Simulation summary

At the PET-MAD (a learned potential that was trained on r2SCAN), at its own relaxed structure and not DFT's level, Cu3Au-type PdCu3 shows a volume of 12.4 Å^3/atom. As measured, it has a volume of 12.56 Å³/atom (diffraction).
At the DFT-r2SCAN level, FrGeF5 (No. 74) shows an E_form of -2.83 eV atom⁻¹.
At the DFT-HSE06 level, Sr2EuFeO5 (No. 69) shows a max. abs. magnetic moment per Eu atom (within atomic spheres) of 5.91 μB, a max. abs. magnetic moment per Fe atom (within atomic spheres) of 3.69 μB and a max. abs. magnetic moment per O atom (within atomic spheres) of 0.20 μB.
According to DFT-PBEsol, γ-FeSi2 has a volume of 12.7 Å^3/atom. In experiments on FeSi2 (P4/mmm), the volume is 12.47 Å³/atom (diffraction).